Simulation summary

[r²SCAN] Hf₂NbGe₂ in P4/mbm: per-atom electron population of the occupied Ge(4p) states = 3.0, normalized first moment of the occupied Ge 4p projected density of states about EF = -3.45 eV
[r²SCAN] Zr₆C₃O₂ in C2/m: shear modulus G = 117 GPa, Young's modulus = 291 GPa
[r²SCAN] CaTcO₄ in I4₁/a: calculated direct band gap = 0.64 eV
[GGA-PBEsol] Mg₆LaZr in P4/mmm: minimum optical phonon frequency ω_min at the Γ point (imaginary modes negative) = 49.37 cm^-1, phonon contribution to the basal-plane electrical resistivity at room temperature = 37.07 μΩ·cm, e-ph resistivity at room temperature (I ∥ c) = 33.78 μΩ·cm, electron-phonon interaction constant lambda = 0.390, electron mean free path at room temperature = 5.386 nm
[HSE] β-gallium sesquioxide in C2/m, C_{O}–Ti_{Ga} complex (remark: the host may rearrange around C_O–Ti_Ga(+5); C_O–Ti_Ga(+5) may not be converged): total magnetization for charge state q = +5 = 0 Bohr magnetons
[r²SCAN] Sr2Pt3AuSi4 in P-4m2, neutral Si vacancy (site 2 of 3), 40-atom cell: density of states within about 0.4 eV of the Fermi energy = 0.438 states/eV per atom
[r2SCAN+rVV10 with HSE06 band edges] MgHgSn₂As₄ in I-4, Hᵢ center, growth conditions most conducive to defect formation: formation energy for EF in the middle of the band gap = 0.95 eV
[r²SCAN] sodium monosilicide (NaSi) in C2/c: bulk modulus B0 = 21 GPa; vs measured: bulk modulus = 24 GPa (powder, Murnaghan equation of state)
[mBEEF] Ga₆PSb₅ in Pmm2 (remark: doubtful: it includes the strain energy of another functional's geometry): enthalpy of formation = -0.21 eV/atom
[r2SCAN+rVV10] film of cadmium (0001) on diamond-structured carbon (110) (remark: this method failed its lab check): reversible work per unit area to separate the interface into two free surfaces = 1.59 J m-2, min(W_sep, 2γ_metal) = 0.92 J m-2, angle of contact = 0 degrees
[r²SCAN] Sc₂NiIn₈ in P4/mmm: nearest-neighbour bond length d(Ni–In) = 2.69 Å, smallest indium–indium separation d_min = 2.93 Å, nearest-neighbour bond length d(Sc–In) = 3.14 Å
[r²SCAN] Zr3Au2Zn9 in Immm: L* value = 78, colour parameter a* = 0.00, CIELAB b* (+ yellow, − blue) = 8, CIELAB chroma = 8